Computed values

Calculations on As2SrZr (#166) with r2SCAN+rVV10 yield a CIE 1976 lightness of 68, a CIELAB a* of 5, a b* value of 17 and a C*_ab of 18.

Calculations on a (001)-oriented Au3La2Pd2 surface (#12) (d_slab = 6.7 Å) with DFT-r2SCAN yield a surface energy of 1.18 J m-2.

With HSE06 with spin–orbit coupling, we obtain for holes in GeSeS (Pmm2) a thermopower at 600 K for a doping level of 1e+18 cm⁻³ of 653 uV/K, a thermopower at 600 K for a doping level of 1e+19 cm⁻³ of 455 uV/K, a thermopower at 600 K for a doping level of 1e+20 cm⁻³ of 257 uV/K and a thermopower at 600 K for a doping level of 1e+21 cm⁻³ of 78 uV/K.

Calculations on B10C6Hf6Sc5 (#164) with r2SCAN+rVV10 yield a G-modulus of 193 GPa and a Young's modulus of 445 GPa.

Calculations on a Se-on-As substitution in As2BaGe2 (#105) with r2SCAN+rVV10 with HSE06 band edges yield an E(+/0) - E_VBM of 0.69 eV and an E_CBM - E(+/0) of 0.01 eV.

With DD-RSH-CAM, we obtain for a Mo-on-Zr substitution in O2Zr (#29) (remark: further charges may be stable) an E(−/2−) - E_VBM of 5.88 eV, an E_CBM - E(−/2−) of 0.56 eV, an E(2−/4−) - E_VBM of 5.99 eV and an E_CBM - E(2−/4−) of 0.46 eV.

Calculations on BIr2Sc6 (#189) with DFT-r2SCAN yield an E_form of -0.55 eV atom⁻¹.

Calculations on AgPt2Ti2 (#127) with DFT-r2SCAN yield a V_zz(Ti) of 4.24 ×10²¹ V/m², an EFG asymmetry parameter η at the Ti site of 0.85, a Ti quadrupolar coupling magnitude of 25.3 MHz, a highest nuclear quadrupole resonance frequency of titanium of 5.01 MHz, a V_zz(Ag) of 10.2 ×10²¹ V/m² and an EFG asymmetry parameter η at the Ag site of 0.00.

With DFT-r2SCAN, we obtain for As2BeGe (#122) an isotropic average of the static dielectric tensor of 12.2, a mean energy ⟨ħω⟩ of the polar phonon modes of 36 meV and an average phonon energy ⟨ħω⟩ of 33 meV.

With r2SCAN with spin–orbit coupling, we obtain for Ca2CrO6V (#14) a Cr orbital moment for magnetization along [1 0 −0.23] of -0.026 Bohr magnetons and a μ_orb of Cr (spins ∥ b) of -0.026 Bohr magnetons.

When O2W (P21/c) is measured, the formation enthalpy is -589.5 kJ/mol (298.15 K). Calculations on monoclinic O2W with BEEF-vdW, with its ensemble's spread yield an E_form of -1.87 eV atom⁻¹.

Calculations on ClO8S2V (#12) with r2SCAN+rVV10 yield a hole effective mass along the b axis of 2.4 m_e.

With r2SCAN+rVV10, we obtain for ILiSrTe (#166) a V_zz(Li) of 0.00 ×10²¹ V/m², a V_zz(Sr) of 0.091 ×10²¹ V/m², an EFG asymmetry parameter η at the Sr site of 0.00, a Sr quadrupolar coupling magnitude of 0.671 MHz, a highest nuclear quadrupole resonance frequency of strontium of 0.112 MHz and a V_zz(Te) of -0.69 ×10²¹ V/m².

Calculations on Pd6PtSc (#123) with DFT-r2SCAN yield a partial DOS of Sc 3d states at E_F per eV and Sc atom of 0.19, a partial DOS of Pd 4d states at E_F per eV and Pd atom of 0.97 and a partial DOS of Pt 5d states at E_F per eV and Pt atom of 1.36.

With DFT-HSE06, we obtain for Cr2O7P2 (#14) (lattice fixed to that of Co2P2O7) a maximum site-projected spin moment of 3.709 Bohr magnetons.

With DFT-r2SCAN, we obtain for CoMnTi4 (#123) a V_zz(Mn) of -0.39 ×10²¹ V/m², an EFG asymmetry parameter η at the Mn site of 0.00, a Mn quadrupolar coupling magnitude of 3.11 MHz, a highest nuclear quadrupole resonance frequency of manganese of 0.932 MHz, a V_zz(Co) of -1.01 ×10²¹ V/m² and an EFG asymmetry parameter η at the Co site of 0.00.

As measured, Al4Bi2O9 (Pbam) has a bulk modulus of 122 GPa (synchrotron powder XRD in diamond anvil cell). With DFT-r2SCAN, we obtain for mullite-type Al4Bi2O9 a bandgap pressure coefficient α_P of -28.0 meV/GPa, a computed derivative of the band gap with respect to ln V of 3.42 eV, a computed a_V (lowest direct gap) of 3.42 eV and a hydrostatic bulk modulus of 122 GPa.

Calculations on a (001)-oriented α-ThSi2-type CaSi2 surface (half a layer of Ca termination above Si) with DFT-r2SCAN yield an isotropic surface stress f (tensile positive) of 3.2 N/m.

Calculations on cubic CNb (compare: mixture) with RPBE against the same mixture relaxed again yield a RPBE energy relative to the mixture of competing phases of 36 meV atom⁻¹.

Calculations on Nb8Si (#12) with DFT-r2SCAN yield a net spin moment of 0.00 Bohr magnetons per atom.

Calculations on Fm-3m Ag(111) on Fdd2 Au2O3(010) with r2SCAN+rVV10 yield a d_min (film–substrate) of 2.24 Å and an interface dipole potential of -2.04 eV.

With DFT-PBEsol, we obtain for MgS2Zn (#26) an atomic volume of 20.8 Å³ per atom.

Calculations on CrN (P-6m2) with DFT-r2SCAN (remark: metallic, and in good metals electrons carry most of the heat) yield a bulk/shear modulus ratio of 1.19, a longitudinal sound velocity of 8.67 km s⁻¹, a shear sound velocity of 5.46 km s⁻¹, an average sound velocity of 6.01 km s⁻¹, a Debye temperature T_D of 877 K and a minimum lattice thermal conductivity of 2.6 W/m-K.

Calculations on AlLa2Si2 (#127) with DFT-r2SCAN (remark: metallic, and in good metals electrons carry most of the heat) yield a bulk/shear modulus ratio of 1.43, a longitudinal sound velocity of 5.06 km s⁻¹, a shear sound velocity of 3.04 km s⁻¹, an average sound velocity of 3.37 km s⁻¹, a Debye temperature T_D of 349 K and a minimum lattice thermal conductivity of 0.75 W/m-K.

With DFT-PBEsol, we obtain for the (10-10) surface of LiInSe2 (R-3m) (9.0 Å film) a workfunction of 5.33 eV.

With DFT-r2SCAN, we obtain for B2IrRhY (#119) a B quadrupolar coupling magnitude of 0.881 MHz and a highest nuclear quadrupole resonance frequency of boron of 0.450 MHz.

With r2SCAN+rVV10 shifted to the HSE06 gap, we obtain for CsBe2Cl5 (C2) a photon energy at which the direct absorption coefficient reaches 1 μm⁻¹ of 7.79 eV, a computed absorption onset energy minus bandgap of 0.41 eV, a photon energy at which the direct absorption coefficient reaches 10 μm⁻¹ of 8.15 eV, an optical absorption coefficient for vertical transitions at a wavelength of 589 nm of 0.00 per μm and an ideal solar cell efficiency for a 0.5 μm thick absorber with direct absorption only of 0.0 %.

With DFT-r2SCAN, we obtain for AsSeY2 (#141) an ω_p of 4.62 eV, an rms electron group velocity at E_F of 7.71 ×10⁵ m/s, an interconnect figure of merit ρλ of 18.4 ×10⁻¹⁶ Ω m², a minimum plasma energy ħω_p of 4.10 eV, an ω_p,max of 4.86 eV and a ρ × λ (best axis) of 17.0 ×10⁻¹⁶ Ω m².

Calculations on CuGeLa3S7 (#173) with DFT-r2SCAN yield an elastic tensor component C11 of 114 GPa, an elastic tensor component C12 of 38.2 GPa, an elastic tensor component C13 of 46.2 GPa, an elastic tensor component C33 of 94.0 GPa and an elastic tensor component C44 of 34.7 GPa.

With r2SCAN with HSE06 band edges, we obtain for F on O's site in berlinite (AlPO4) (P3121) (site 6c at 0.12 0.71 0.27) an E(+/−) - E_VBM of 4.52 eV and an E_CBM - E(+/−) of 3.19 eV.

With r2SCAN+rVV10, we obtain for the 121Sb Mössbauer parameters of CrSb2Y6 (#189) an isomer shift (IS) at the Sb site relative to InSb of 1.74 mm/s and an EFG asymmetry parameter η at the Sb site of 0.00.

Calculations on Cu3Ge2Sc3Si (#189) with DFT-r2SCAN yield a computed band-gap energy of 0.00 eV.